Q: What does PET-OMAD-S (machine-learned potential) give for tetragonal ZnMgS2 [P-4m2, No. 115]?
A: The direction-averaged CLTE at 300 K is 4.995 10⁻⁶/K, the Grüneisen constant γ at 300 K is 0.550, the constant-pressure heat capacity (Cp) at 300 K is 89.24 J/(mol K) and the S(298.15 K) is 112.56 J/(mol K).

Q: What does PBEsol give for rock-salt CsF [Fm-3m]?
A: The direction-averaged CLTE at 300 K is 34.73 10⁻⁶/K, the Grüneisen constant γ at 300 K is 1.777, the constant-pressure heat capacity (Cp) at 300 K is 51.30 J/(mol K) and the S(298.15 K) is 92.40 J/(mol K).
In experiments on CsF (Fm-3m), the linear thermal expansion coefficient is 33.6 10⁻⁶/K (NaCl structure, 250 K), the Grüneisen parameter is 1.49 (298.15 K, thermodynamic), the heat capacity is 52 J/(mol K) (B1, 298.15 K) and the standard entropy is 92.8 J/(mol K) (298.15 K, evaluated compilation).

Q: What does PBE give for rocksalt magnesia (MgO)?
A: The direction-averaged CLTE at 300 K is 11.44 10⁻⁶/K, the Grüneisen constant γ at 300 K is 1.605, the constant-pressure heat capacity (Cp) at 300 K is 38.28 J/(mol K) and the S(298.15 K) is 28.54 J/(mol K).
In the lab, it shows a linear thermal expansion coefficient of 13.5 10⁻⁶/K (average), a Grüneisen parameter of 1.62 (periclase, polycrystal, 307.6 K), a heat capacity of 37.38 J/(mol K) (300 K) and a standard entropy of 26.94 J/(mol K) (298.15 K).

Task: estimate the PET-OMAD-S (machine-learned potential) result for rocksalt rubidium bromide (RbBr) (under 4.5 GPa pressure).
Answer: direction-averaged CLTE at 300 K 13.16 10⁻⁶/K, Grüneisen constant γ at 300 K 1.119, constant-pressure heat capacity (Cp) at 300 K 49.56 J/(mol K) and S(298.15 K) 95.00 J/(mol K)
When RbBr (Fm-3m) at ambient pressure is measured, the Grüneisen parameter is 1.47 (300 K), the heat capacity is 52.84 J/(mol K) (298 K) and the standard entropy is 108.3 J/(mol K) (298.2 K, heat capacity integration). When RbBr (NaCl structure, Fm-3m) at ambient pressure is measured, the linear thermal expansion coefficient is 36.9 10⁻⁶/K (300 K, X-ray).

Q: What does PBEsol give for orthorhombic TaHfB4 [Pmmm, No. 47]?
A: The direction-averaged CLTE at 300 K is 5.586 10⁻⁶/K, the Grüneisen constant γ at 300 K is 1.693, the constant-pressure heat capacity (Cp) at 300 K is 98.40 J/(mol K) and the S(298.15 K) is 88.50 J/(mol K).

Q: What does PBEsol give for face-centered cubic hafnium (Hf)?
A: The direction-averaged CLTE at 300 K is 7.527 10⁻⁶/K, the Grüneisen constant γ at 300 K is 1.252, the constant-pressure heat capacity (Cp) at 300 K is 25.77 J/(mol K) and the S(298.15 K) is 48.37 J/(mol K).
In experiments on Hf (P63/mmc), the linear thermal expansion coefficient is 6.1 10⁻⁶/K (293 to 1273 K, random polycrystalline orientation), the Grüneisen parameter is 0.98, the heat capacity is 25.3 J/(mol K) (273 K) and the standard entropy is 44 J/(mol K) (298 K).

Q: What does PBEsol give for ZrScRu2 [P4/mmm]?
A: The direction-averaged CLTE at 300 K is 7.367 10⁻⁶/K, the Grüneisen constant γ at 300 K is 1.675, the constant-pressure heat capacity (Cp) at 300 K is 95.52 J/(mol K) and the S(298.15 K) is 122.36 J/(mol K).

Q: What does PBEsol give for YTi3N4 [Pm-3m]?
A: The direction-averaged CLTE at 300 K is 9.830 10⁻⁶/K, the Grüneisen constant γ at 300 K is 2.345, the constant-pressure heat capacity (Cp) at 300 K is 162.64 J/(mol K) and the S(298.15 K) is 147.12 J/(mol K).

Task: estimate the PBEsol result for rock-salt TaC [Fm-3m].
Answer: direction-averaged CLTE at 300 K 5.322 10⁻⁶/K, Grüneisen constant γ at 300 K 1.978, constant-pressure heat capacity (Cp) at 300 K 37.28 J/(mol K) and S(298.15 K) 41.44 J/(mol K)
Experimentally, it has a linear thermal expansion coefficient of 6.3 10⁻⁶/K (fcc), a heat capacity of 8.76 cal/(mol K) (298.15 K, low-temperature calorimetry) and a standard entropy of 10.1 cal/(mol K) (298 K).

Q: What does PET-OMAD-S (machine-learned potential) give for NaMg5 [P-62m]?
A: The direction-averaged CLTE at 300 K is 25.58 10⁻⁶/K, the Grüneisen constant γ at 300 K is 1.332, the constant-pressure heat capacity (Cp) at 300 K is 146.46 J/(mol K) and the S(298.15 K) is 199.86 J/(mol K).

Q: What does PBEsol give for cubic Al4AsN3 [P-43m, No. 215]?
A: The direction-averaged CLTE at 300 K is 4.411 10⁻⁶/K, the Grüneisen constant γ at 300 K is 0.828, the constant-pressure heat capacity (Cp) at 300 K is 148.08 J/(mol K) and the S(298.15 K) is 126.80 J/(mol K).

Q: What does PET-OMAD-S (machine-learned potential) give for face-centered cubic iridium (Ir)?
A: The direction-averaged CLTE at 300 K is 6.919 10⁻⁶/K, the Grüneisen constant γ at 300 K is 2.833, the constant-pressure heat capacity (Cp) at 300 K is 24.31 J/(mol K) and the S(298.15 K) is 34.22 J/(mol K).
Experiment gives it a linear thermal expansion coefficient of 6.8 10⁻⁶/K (approximate design value), a Grüneisen parameter of 1.97, a heat capacity of 25 J/(mol K) (fcc, 298 K) and a standard entropy of 35.5 J/(mol K) (298.15 K, evaluated compilation).

Q: What does PET-OMAD-S (machine-learned potential) give for cubic Ti3ScN4 [Pm-3m, No. 221]?
A: The direction-averaged CLTE at 300 K is 9.139 10⁻⁶/K, the Grüneisen constant γ at 300 K is 2.154, the constant-pressure heat capacity (Cp) at 300 K is 147.28 J/(mol K) and the S(298.15 K) is 113.60 J/(mol K).

Q: What does PET-OMAD-S (machine-learned potential) give for chalcopyrite lithium indium telluride (LiInTe2)?
A: The direction-averaged CLTE at 300 K is 13.03 10⁻⁶/K, the Grüneisen constant γ at 300 K is 0.860, the constant-pressure heat capacity (Cp) at 300 K is 94.64 J/(mol K) and the S(298.15 K) is 163.16 J/(mol K).

Q: What does PBEsol give for monoclinic magnesium arsenide (Mg3As2) [C2/m, No. 12]?
A: The direction-averaged CLTE at 300 K is 16.50 10⁻⁶/K, the Grüneisen constant γ at 300 K is 1.527, the constant-pressure heat capacity (Cp) at 300 K is 118.45 J/(mol K) and the S(298.15 K) is 159.30 J/(mol K).

Task: estimate the PBEsol result for orthorhombic Fe4CaSrAs4 [Cmmm, No. 65].
Answer: direction-averaged CLTE at 300 K 15.30 10⁻⁶/K, Grüneisen constant γ at 300 K 1.563, constant-pressure heat capacity (Cp) at 300 K 237.1 J/(mol K) and S(298.15 K) 292.3 J/(mol K)